First-principles data

We ran hybrid DFT (HSE06) on HgCoCl4 (space group P-42c) and found that its largest sphere-integrated Co moment magnitude is 2.60 Bohr magnetons.

We ran hybrid DFT (HSE06) on Tl2CuCoO4 (space group Fddd) and found that its largest sphere-integrated Co moment magnitude is 1.69 Bohr magnetons.

We ran hybrid DFT (HSE06) on La8MgN5 (space group C2/m) and found that its largest sphere-integrated Mg moment magnitude is 0.11 Bohr magnetons.

When NiF4 (space group C2/m) is calculated with hybrid DFT (HSE06), the largest sphere-integrated Ni moment magnitude is 1.76 Bohr magnetons.

When Rb2MnGeCl6 (space group Fm-3m) is calculated with hybrid DFT (HSE06), the largest sphere-integrated Mn moment magnitude is 4.45 Bohr magnetons.

When Li6NiCo(CO3)2(PO4)2 (space group Pm) is calculated with hybrid DFT (HSE06), the largest sphere-integrated Co moment magnitude is 2.60 Bohr magnetons and the largest sphere-integrated Ni moment magnitude is 1.72 Bohr magnetons.

We ran hybrid DFT (HSE06) on Ba3YMo2O9 (space group Cm) and found that its largest sphere-integrated Mo moment magnitude is 0.96 Bohr magnetons.

When Ba2UO4 (space group Pbam) is calculated with hybrid DFT (HSE06), the largest sphere-integrated U moment magnitude is 1.62 Bohr magnetons.

When BaLa3Cr3TiO12 (space group Pmmm) is calculated with hybrid DFT (HSE06), the largest sphere-integrated Cr moment magnitude is 2.37 Bohr magnetons.

When Li3V5O8 (space group C2/m) is calculated with hybrid DFT (HSE06), the largest sphere-integrated V moment magnitude is 2.09 Bohr magnetons.

When C14H26Cl8Cu2N4O2 (space group P-1) is calculated with hybrid DFT (HSE06), the largest sphere-integrated Cu moment magnitude is 0.71 Bohr magnetons.

We ran hybrid DFT (HSE06) on C11H9ClCuN9 (space group P21/m) and found that its largest sphere-integrated Cu moment magnitude is 0.56 Bohr magnetons.

We ran hybrid DFT (HSE06) on KPtS2O9 (space group P-1) and found that its largest sphere-integrated O moment magnitude is 0.51 Bohr magnetons.

When Cs3Fe2Cl9 (space group P-3m1) is calculated with hybrid DFT (HSE06), the largest sphere-integrated Fe moment magnitude is 4.03 Bohr magnetons and the largest sphere-integrated Cl moment magnitude is 0.14 Bohr magnetons. Measurements on Cs3Fe2Cl9 (P63/mmc) find an ordered moment of 4.23 μB (for Fe, at 1.6 K, by neutron diffraction, on a powder).

We ran hybrid DFT (HSE06) on Li2IrCl6 (space group Pnnm) and found that its largest sphere-integrated Ir moment magnitude is 0.59 Bohr magnetons.

When KTi(SO4)2·H2O (space group P2_1/m) is calculated with hybrid DFT (HSE06), the largest sphere-integrated Ti moment magnitude is 0.72 Bohr magnetons.

When Rb2CaV3F12 (space group R-3m) is calculated with hybrid DFT (HSE06), the largest sphere-integrated V moment magnitude is 1.78 Bohr magnetons.

When LaCuNb2O7Br (space group P4/mmm) is calculated with hybrid DFT (HSE06), the largest sphere-integrated Cu moment magnitude is 0.69 Bohr magnetons. Experiment gives LaCuNb2O7Br (phase not stated) an ordered moment of 0.6 μB (for Cu, neutron diffraction).

We ran hybrid DFT (HSE06) on Gd3UO7 (space group P-1) and found that its largest sphere-integrated Gd moment magnitude is 6.88 Bohr magnetons and its largest sphere-integrated U moment magnitude is 0.86 Bohr magnetons.

We ran hybrid DFT (HSE06) on La2Y3N4 (space group C2/m) and found that its largest sphere-integrated La moment magnitude is 0.11 Bohr magnetons.

We ran hybrid DFT (HSE06) on Tl2InPaTe4 (space group P2/m) and found that its largest sphere-integrated Pa moment magnitude is 0.88 Bohr magnetons.

When C16H40CuN14 (space group I4/m) is calculated with hybrid DFT (HSE06), the largest sphere-integrated Cu moment magnitude is 0.62 Bohr magnetons.

When CsCrF4 (space group P-62m) is calculated with hybrid DFT (HSE06), the largest sphere-integrated Cr moment magnitude is 2.37 Bohr magnetons.

We ran hybrid DFT (HSE06) on MnCr2VO8 (space group Cmmm) and found that its largest sphere-integrated Mn moment magnitude is 2.50 Bohr magnetons, its largest sphere-integrated Cr moment magnitude is 2.10 Bohr magnetons and its largest sphere-integrated V moment magnitude is 0.20 Bohr magnetons.